At the PBEsol ΔSCF, scaled to measurement level, Gd3AlO6 (Cmc21, No. 36) shows an energy of Ce³⁺'s lowest 4f-5d absorption of 3.08 eV and an energy of Ce³⁺'s 5d-4f emission of 2.57 eV.